According to r2SCAN+rVV10, Rb3Fe2S4 (Pnma) has a phonon entropy at 50 K of 50.4 J/(mol K), a phonon entropy at 100 K of 130.5 J/(mol K), a phonon entropy at 200 K of 250.2 J/(mol K), a phonon entropy at 298 K of 331.2 J/(mol K), a phonon entropy at 600 K of 482.4 J/(mol K) and a phonon entropy at 1000 K of 595.8 J/(mol K).
At the r2SCAN meta-GGA level, Y7ScO12 (C2/c) shows a phonon entropy at 50 K of 16 J/(mol K), a phonon entropy at 100 K of 78 J/(mol K), a phonon entropy at 200 K of 240 J/(mol K), a phonon entropy at 298 K of 386 J/(mol K), a phonon entropy at 600 K of 694 J/(mol K) and a phonon entropy at 1000 K of 940 J/(mol K).
According to r2SCAN+rVV10, C6H3Li2N3O7 (P21) has a phonon entropy at 50 K of 32 J/(mol K), a phonon entropy at 100 K of 88 J/(mol K), a phonon entropy at 200 K of 191 J/(mol K), a phonon entropy at 298 K of 281 J/(mol K), a phonon entropy at 600 K of 504 J/(mol K) and a phonon entropy at 1000 K of 718 J/(mol K).
According to r2SCAN+rVV10, palladium(II) selenite (PdSeO3) (P21/m) has a phonon entropy at 50 K of 10.5 J/(mol K), a phonon entropy at 100 K of 31.0 J/(mol K), a phonon entropy at 200 K of 70.5 J/(mol K), a phonon entropy at 298 K of 104.0 J/(mol K), a phonon entropy at 600 K of 178.0 J/(mol K) and a phonon entropy at 1000 K of 238.5 J/(mol K).
In the lab, MnAl2O4 (Fd-3m) shows a standard entropy of 118.7 J/(mol K) (298.15 K, relaxation calorimetry). At the r2SCAN+U level, manganese(II) aluminate (MnAl2O4) (Imma) shows a phonon entropy at 50 K of 2.1 J/(mol K), a phonon entropy at 100 K of 14.7 J/(mol K), a phonon entropy at 200 K of 55.3 J/(mol K), a phonon entropy at 298 K of 98.0 J/(mol K), a phonon entropy at 600 K of 198.1 J/(mol K) and a phonon entropy at 1000 K of 281.4 J/(mol K).
According to r2SCAN+U, TiV2MoO6 (R3) has a phonon entropy at 50 K of 5 J/(mol K), a phonon entropy at 100 K of 29 J/(mol K), a phonon entropy at 200 K of 101 J/(mol K), a phonon entropy at 298 K of 168 J/(mol K), a phonon entropy at 600 K of 318 J/(mol K) and a phonon entropy at 1000 K of 440 J/(mol K).
At the r2SCAN meta-GGA level, CaSnS3 (R-3) shows a phonon entropy at 50 K of 14.0 J/(mol K), a phonon entropy at 100 K of 46.5 J/(mol K), a phonon entropy at 200 K of 107.0 J/(mol K), a phonon entropy at 298 K of 151.0 J/(mol K), a phonon entropy at 600 K of 234.0 J/(mol K) and a phonon entropy at 1000 K of 297.0 J/(mol K).
At the r2SCAN+rVV10 level, BaCa2SbP (P4mm) shows a phonon entropy at 50 K of 34.5 J/(mol K), a phonon entropy at 100 K of 82.5 J/(mol K), a phonon entropy at 200 K of 152.0 J/(mol K), a phonon entropy at 298 K of 198.0 J/(mol K), a phonon entropy at 600 K of 282.5 J/(mol K) and a phonon entropy at 1000 K of 346.0 J/(mol K).
At the r2SCAN+rVV10 level, Cu(O2)F (C2221) shows a phonon entropy at 50 K of 5.2 J/(mol K), a phonon entropy at 100 K of 20.0 J/(mol K), a phonon entropy at 200 K of 52.0 J/(mol K), a phonon entropy at 298 K of 79.6 J/(mol K), a phonon entropy at 600 K of 138.4 J/(mol K) and a phonon entropy at 1000 K of 186.4 J/(mol K).
According to r2SCAN+U, SrZnNi(PO4)2 (P-1) has a phonon entropy at 50 K of 16 J/(mol K), a phonon entropy at 100 K of 61 J/(mol K), a phonon entropy at 200 K of 155 J/(mol K), a phonon entropy at 298 K of 234 J/(mol K), a phonon entropy at 600 K of 413 J/(mol K) and a phonon entropy at 1000 K of 566 J/(mol K).
According to r2SCAN meta-GGA, Pt5ZnP (P4/mmm) has a phonon entropy at 50 K of 37.1 J/(mol K), a phonon entropy at 100 K of 105.0 J/(mol K), a phonon entropy at 200 K of 203.7 J/(mol K), a phonon entropy at 298 K of 268.8 J/(mol K), a phonon entropy at 600 K of 387.8 J/(mol K) and a phonon entropy at 1000 K of 476.0 J/(mol K).
At the r2SCAN meta-GGA level, In2HfO5 (Pnma) shows a phonon entropy at 50 K of 15.2 J/(mol K), a phonon entropy at 100 K of 51.2 J/(mol K), a phonon entropy at 200 K of 121.6 J/(mol K), a phonon entropy at 298 K of 180.0 J/(mol K), a phonon entropy at 600 K of 302.4 J/(mol K) and a phonon entropy at 1000 K of 400.0 J/(mol K).
According to r2SCAN meta-GGA, Ti3O (P312) has a phonon entropy at 50 K of 2.4 J/(mol K), a phonon entropy at 100 K of 15.2 J/(mol K), a phonon entropy at 200 K of 51.6 J/(mol K), a phonon entropy at 298 K of 82.4 J/(mol K), a phonon entropy at 600 K of 145.6 J/(mol K) and a phonon entropy at 1000 K of 195.2 J/(mol K).
At the r2SCAN meta-GGA level, Pt2NiGe (Fmmm) shows a phonon entropy at 50 K of 19.6 J/(mol K), a phonon entropy at 100 K of 57.6 J/(mol K), a phonon entropy at 200 K of 114.8 J/(mol K), a phonon entropy at 298 K of 152.0 J/(mol K), a phonon entropy at 600 K of 220.0 J/(mol K) and a phonon entropy at 1000 K of 270.8 J/(mol K).
At the r2SCAN meta-GGA level, Gd2ZnTiO6 (P21/c) shows a phonon entropy at 50 K of 16 J/(mol K), a phonon entropy at 100 K of 57 J/(mol K), a phonon entropy at 200 K of 143 J/(mol K), a phonon entropy at 298 K of 216 J/(mol K), a phonon entropy at 600 K of 370 J/(mol K) and a phonon entropy at 1000 K of 492 J/(mol K).
At the r2SCAN meta-GGA level, CuAlSnS4 (Imma) shows a phonon entropy at 50 K of 14.7 J/(mol K), a phonon entropy at 100 K of 52.5 J/(mol K), a phonon entropy at 200 K of 129.5 J/(mol K), a phonon entropy at 298 K of 187.6 J/(mol K), a phonon entropy at 600 K of 302.4 J/(mol K) and a phonon entropy at 1000 K of 389.9 J/(mol K).